We ran B3PW91 on MgCd₃Se₄ in P-43m and found that its calculated lowest direct band-gap energy E_dir is 2.308 eV.
We ran HSE06 on BiAs₃Se₆ in P2₁/m (+1.5% (001) biaxial strain, out-of-plane dimension fixed) and found that its calculated lowest direct band-gap energy E_dir is 1.246 eV.
When InSe in Pnnm is calculated with r2SCAN50, the calculated lowest direct band-gap energy E_dir is 4.363 eV. In the lab, InSe (hexagonal layered) shows a smallest direct gap of 1.4 eV.
We ran HSE06 on ScHOSe in P2₁/m (using the LuHOSe cell parameters) and found that its calculated lowest direct band-gap energy E_dir is 2.974 eV.
When Pb₂AlNbO₆ in Fm-3m is calculated with r²SCAN, the calculated lowest direct band-gap energy E_dir is 3.186 eV.
We ran r²SCAN on BAl₄SbAs₄ in Imm2 (at 6 GPa) and found that its calculated lowest direct band-gap energy E_dir is 1.362 eV.
When C₄H₅N₃O₂ in P1 (+1% strain applied along the [010] axis) is calculated with HSE06+D3, the calculated lowest direct band-gap energy E_dir is 3.371 eV, the harmonic mean of the directional hole effective masses is 1.589 m_0, the E_strained − E_unstrained is 0.044 meV atom⁻¹ and the uniaxial stress σ (positive in tension) is 0.298 GPa.
We ran PBEsol on the (110) surface plane of BaSrCdPBi in Cmc2₁ (13.3 Å thick film) and found that its calculated lowest direct band-gap energy E_dir is 0.472 eV.
We ran mBJ on As₄Te₅ in P2₁/m (at 0.5 GPa) and found that its calculated lowest direct band-gap energy E_dir is 1.153 eV.
When MoTe₂ in P-6m2 is calculated with HSE06, the calculated lowest direct band-gap energy E_dir is 1.430 eV. In experiments on MoTe2 (P63/mmc), the smallest direct gap is 1.03 eV (room-temperature photoluminescence).
When Sr₃SeTe₂ in P-3m1 is calculated with PBEsol, the calculated lowest direct band-gap energy E_dir is 2.236 eV.
When wurtzite ZnS in P6₃mc (sheared by +3.6% between the [1-100] and [11-20] axes) is calculated with LDA, the calculated lowest direct band-gap energy E_dir is 2.136 eV. In the lab, unstrained ZnS (2H, P63mc) shows a band gap of 3.91 eV (2 K, gap at Gamma).
When RbPbIrH₆ in P3m1 is calculated with DD-r2SCANH, the calculated lowest direct band-gap energy E_dir is 3.826 eV.
When RaMgPH in P3m1 (+0.5% isotropic strain within the (0001) plane) is calculated with WC, the calculated lowest direct band-gap energy E_dir is 2.203 eV.
We ran GW (G0W0@PBEsol) on half-Heusler ZrRuTe and found that its calculated lowest direct band-gap energy E_dir is 1.379 eV.
When the (100) surface plane of BeAs₂ in P2₁/c (8.4 Å thick film) is calculated with HSE06, the calculated lowest direct band-gap energy E_dir is 1.791 eV.
We ran SCAN+rVV10 on CsPbBr3 in I4/mcm and found that its calculated lowest direct band-gap energy E_dir is 1.994 eV.
When orthorhombic BaSi₂ in Pnma (+0.5% strain applied along the [001] axis) is calculated with HSE06, the calculated lowest direct band-gap energy E_dir is 1.486 eV. As measured, BaSi2 (Pnma) has a smallest direct gap of 1.39 eV (film, 500 nm, 295 K, direct absorption edge from photocurrent spectrum).
We ran GLLB-SC on a two-dimensional crystal of CdBr₂ (in-plane uniaxial ε = +2%, ⊥ shortest lattice translation) and found that its calculated lowest direct band-gap energy E_dir is 5.437 eV.
When Ga₂Al₃BAs₆ in Cm is calculated with HSE06, the calculated lowest direct band-gap energy E_dir is 1.319 eV.
When MoF6 in Im-3m (at 6 GPa) is calculated with DD-r2SCANH, the calculated lowest direct band-gap energy E_dir is 9.085 eV.
We ran LDA on Al₅BN₆ in P31m (+2% strain applied along the [0001] axis) and found that its calculated lowest direct band-gap energy E_dir is 4.579 eV.
When MgZn₄STe₄ in I-4 is calculated with PBEsol, the calculated lowest direct band-gap energy E_dir is 1.444 eV.
We ran r2SCAN+D3(BJ) on Cd₂InSbO₆ in R3 (+2.25% strain applied along the [0001] axis) and found that its calculated lowest direct band-gap energy E_dir is 1.306 eV.
When Li7NbO6 in R3 (+1% biaxial strain in the (11-20) plane) is calculated with r²SCAN, the calculated lowest direct band-gap energy E_dir is 4.453 eV.
When BeS in P-3m1 (-3% isotropic strain within the (0001) plane) is calculated with DD-PBE0, the calculated lowest direct band-gap energy E_dir is 6.566 eV.
When Ga₄P₃Sb in I-42m (using the In₄P₃Sb cell parameters) is calculated with HSE06, the calculated lowest direct band-gap energy E_dir is 0.188 eV.
When AuScO2 in R-3m is calculated with WC, the calculated lowest direct band-gap energy E_dir is 1.854 eV.
We ran DSH+SOC on HfTiRuPtSb₂ in Cc and found that its calculated lowest direct band-gap energy E_dir is 1.477 eV.
We ran SCAN on BaAgP in P-6m2 and found that its calculated lowest direct band-gap energy E_dir is 0.906 eV.
When Tl2HgSnS4 in C2 (on the lattice of Cs2HgSnS4) is calculated with M08-HX, the calculated lowest direct band-gap energy E_dir is 4.682 eV.
When LaTlTe₂ in R-3m is calculated with LDA, the calculated lowest direct band-gap energy E_dir is 1.485 eV.